First-principles data

We ran HSE on a Ga self-interstitial (Ga_{i}) in orthorhombic perovskite lanthanum gallium oxide and found that its transition level above valence band (+3/+1) is 3.54 eV and its transition level below conduction band (+3/+1) is 1.88 eV.

We ran r²SCAN on CuScF5 (C2/c) and found that its distance to the next valence band of its spin is 0.61 eV.

When Rb3Pu2HfTe6 (C2/m) is calculated with r2SCAN+rVV10, the states at the Fermi level per eV per atom of its element (Pu 6d) is 0.22, the states at the Fermi level per eV per atom of its element (Pu 5f) is 3.29, the states at the Fermi level per eV per atom of its element (Hf 5d) is 0.88, the states at the Fermi level per eV per atom of its element (Te 5s) is 0.004 and the states at the Fermi level per eV per atom of its element (Te 5p) is 0.039.

When bcc Mo(100) on top of CaFe2O4-type SrIn2O4(001) is calculated with r2SCAN+rVV10 with HSE06 band edges (remark: this method failed a lab check: a barrier's change between two metals on one substrate), the electron barrier is 0.03 eV and the hole barrier is 3.46 eV.

We ran r²SCAN on La2Ti3O9 (P-1) and found that its electrons per atom (filled shells, O 2p) is 4.8 and its band centre from the valence band top (filled shells, O 2p) is -1.88 eV.

We ran r2SCAN+U+rVV10 on TiGe2F8 (C2/m) and found that its density is 3.67 g/cm³ and its energy above competing phases is 31 meV/atom.

When Hf2ZrS3Se3 (Cm) is calculated with SCAN0, the calculated band gap is 2.2 eV.

Experiment gives AgHgPS4 (Pc) a band gap of 2.63 eV (optical band gap). When AgHgPS4 (Pc) is calculated with HSE, the calculated least direct gap is 2.60 eV, the calculated band gap with spin-orbit coupling is 2.53 eV and the calculated least direct gap with spin-orbit coupling is 2.60 eV.